compound & method & conventional cell volume [Å³] \\
\hline
K2BH5C4O7 (P212121, Z = 4, 296 K, diffraction) & experiment & 892.1 \\
TiTe2 (P-3m1, Z = 1) & experiment & 80.07 \\
C9H6N12S4Zn4 (R3m, hexagonal axes, 105 atoms per cell, 298 K, diffraction) & experiment & 1429 \\
PbO (P4/nmm, 4 atoms per cell, diffraction) & experiment & 79.37 \\